Simulation summary

ordered Mg0.5Hg0.5S [R-3m], (01-12) facet by r2SCAN => surface ionization energy 6.04 eV
C13H17BO3 [P-1] by r2SCAN+rVV10 => electron density of states mass 9.4 m_e, effective density of conduction states at 300 K 7.2e+20 per cm³, distance to the next conduction band 0.06 eV, hole density of states mass 19 m_e, effective density of valence states at 300 K 2.1e+21 per cm³, distance to the next valence band 0.47 eV
Ba8Sb [I4/mmm] by r2SCAN => volume 57.0 Å³/atom
CaS [P63/mmc] by r2SCAN => shear modulus 40.0 GPa, Young's modulus 98.3 GPa, Poisson ratio 0.23, density 2.56 g/cm³, hydrostatic bulk modulus 60.3 GPa, universal anisotropy index 0.17; vs observed: CaS (Fm-3m): density 2.56 g/cm³ (296.75 K), bulk modulus 64 GPa (high-pressure equation of state)
Cs2MgMnCl6 [Fm-3m] by r2SCAN+U+rVV10 => mean field temperature 4.7 K, Curie Weiss temperature -14 K, magnon bandwidth 0.97 meV, fastest magnon speed 0.74 km/s
KMnFe2Br8 [P1] by r2SCAN+U+rVV10 shifted to the HSE06 gap => computed onset above band gap 0.24 eV, onset of direct absorption at 10 per μm 2.49 eV, direct absorption at 589 nm 0.036 per μm, efficiency of an ideal solar cell 0.5 μm thick by direct absorption 21.2 %
PtS2 on MoSi2N4 by HSE06 with r2SCAN's spin-orbit shift => computed lower sheet's gap 2.396 eV, computed upper sheet's gap 2.621 eV
half-Heusler ScPdSb, carbon atom occupying an antimony lattice site, in the growth regime where the defect forms most readily by r2SCAN with HSE06 band edges => formation energy with Fermi level in mid gap 4.20 eV
β-Ba2TiO4 (010)/orthorhombic AlGaN2 (010) [wurtzite (10-10)] junction by r2SCAN+rVV10 with HSE06 band edges => valence offset (film less substrate) 0.08 eV, conduction offset (film less substrate) 1.46 eV
SiH4Te [Amm2] by r2SCAN+rVV10 => mean Bader basin volume (Si) 10.8 Å³, mean Bader basin volume (H) 11.4 Å³, mean Bader basin volume (Te) 48.1 Å³
InCu2Sn4 [R-3m], +2% biaxial strain parallel to (11-20), zero out-of-plane strain by PBEsol (remark: without LO-TO splitting) => top optical phonon 145 cm-1
RbICl2 [R-3m] by r2SCAN+rVV10 => energy above hull 22 meV/atom, cohesive energy 2.54 eV/atom, density 3.67 g/cm³, formation energy with spin-orbit coupling -1.314 eV/atom; vs observed: RbICl2 (Pnma): formation enthalpy -491.3 kJ/mol (powder, reaction calorimetry with aqueous silver nitrate)
Sc4Fe7Ge6 [Im-3m] by r2SCAN => absorption of a small sphere in water (400 to 700 nm) 16 μm²/μm³, absorption of a small sphere in water (700 to 1350 nm) 5.3 μm²/μm³
HgHfF6 [R-3] by HSE06 => computed band gap 5.66 eV
CsCl-type YbZn, (111) facet, outermost layer half a plane of Zn, subsurface Yb by r2SCAN => tensile surface stress averaged over directions 0.8 N/m
LaRhPdSbAs [P4/nmm] by r2SCAN => nearest neighbours (Rh–As) 2.43 Å, nearest neighbours (Rh–Sb) 2.62 Å, nearest neighbours (Pd–As) 2.63 Å, nearest neighbours (La–Pd) 3.26 Å
Hf2PtSi2 [P4/mbm] by HSE06 => computed band gap 0.00 eV
Sc2MgC [P63/mmc] by r2SCAN => elastic constant (C11) 162 GPa, elastic constant (C12) 48.5 GPa, elastic constant (C13) 17.2 GPa, elastic constant (C33) 129 GPa, elastic constant (C44) 16.6 GPa
amorphous indium zinc germanium oxide (Zn/(In+Zn+Ge) = 0.13, Ge/(In+Zn+Ge) = 0.1) by r2SCAN+rVV10 (remark: a learned potential made the glass) => electronic dielectric constant 4.34, static dielectric constant 15.6
BaSrZnAs2 [Cmc21] by rev-vdW-DF2 => volume 29.0 Å³/atom
Na2CrBr4 [C2/m] by r2SCAN+U+rVV10 => electrons per atom (filled shells, Cr 3d) 4.6, band centre from the valence band top (filled shells, Cr 3d) -1.73 eV, electrons per atom (filled shells, Br 4p) 5.6, band centre from the valence band top (filled shells, Br 4p) -2.95 eV
RbK2Ag3Sb2 [R-3m], cadmium atom occupying a silver lattice site, sublattice concentration 1/12 by HSE06 (remark: doubtful: it includes the strain energy of another functional's geometry) => substitution energy 0.89 eV
FrTlCl3 [R-3] by r2SCAN+rVV10 => volume 34.0 Å³/atom
KV3O8 [P21/m], negative charge carriers (e⁻) by HSE06 + spin-orbit coupling => Seebeck coefficient at 600 K (doping 1e+18 per cm³) -706 μV/K, Seebeck coefficient at 600 K (doping 1e+19 per cm³) -507 μV/K, Seebeck coefficient at 600 K (doping 1e+20 per cm³) -309 μV/K, Seebeck coefficient at 600 K (doping 1e+21 per cm³) -113 μV/K
KCuPO4 [Pbca] by r2SCAN+U => Neel temperature 17 K, mean field temperature 65 K, Curie Weiss temperature -66 K, magnon bandwidth 33 meV, fastest magnon speed 15 km/s
Zr3PbO8 [C222] by SevenNet-l3i5 (machine-learned potential) => bulk modulus 153 GPa
Na2Ca2ReO6 [C2/m] by r2SCAN => electron mass (along a) 2.8 m_e, electron mass (along b) 5.0 m_e, electron mass (normal to the ab plane) 41 m_e
Li2Ba2TeO6 [R-3m] by HSE06 => computed least direct gap 4.66 eV, computed band gap with spin-orbit coupling 4.67 eV, computed least direct gap with spin-orbit coupling 4.67 eV
LiTlThTe3 [Cmcm] by r2SCAN+rVV10 => energy of formation -1.10 eV/atom
RhPTe [P213], absolute temperature 600 K by r2SCAN => median free path (heat carriers) 76 nm, median speed (heat carriers) 3.1 km/s, median lifetime (heat carriers) 22 ps
ScPd14Au [P4/mmm] by r2SCAN => states at Fermi level with spin-orbit coupling 1.24 per eV per atom
SnPbScI7 [Cm] by PET-OMAD-S (machine-learned potential) => lowest optical phonon at the zone centre (negative if imaginary) 14.78 cm⁻¹